Calculated properties

In2SeS (Cm), sheet, 2 layers; PBE+D3(BJ); computed minimum direct energy gap 1.294 eV
trigonal CdS2TeZn2 (P3m1); hybrid DFT (HSE06); computed minimum direct energy gap 1.240 eV
tetragonal MgO2Zn (P4/mmm), +2.4% biaxial strain in the (001) plane; HSE06@PBE; computed minimum direct energy gap 4.291 eV; vs lab value: MgO2Zn (alloy, P63mc): band gap 4.5 eV (film)
rutile-type O2Si; TASK; computed minimum direct energy gap 7.914 eV; vs lab value: optical gap 8.75 eV (single crystal, 290 K, optical absorption threshold)
SSeSi, ultrathin sheet, two layers, turned 180°, Se over Si; DFT-LDA; computed minimum direct energy gap 1.049 eV
orthorhombic InLiSe2 (010) surface, 12.8 Å film; PBE0@PBE; computed minimum direct energy gap 3.332 eV; vs lab value: bulk InLiSe2 (Pna21): band gap 2.86 eV
rhombohedral AsGaPSc (R3m), on the lattice of InGaPAs; PBEsol0; computed minimum direct energy gap 2.504 eV
rhombohedral Rh2S3 (0001) surface (R-3c), 7.9 Å film; HSEsol; computed minimum direct energy gap 1.129 eV; vs lab value: bulk Rh2S3 (orthorhombic, Pbcn): band gap 0.8 eV (thermal gap)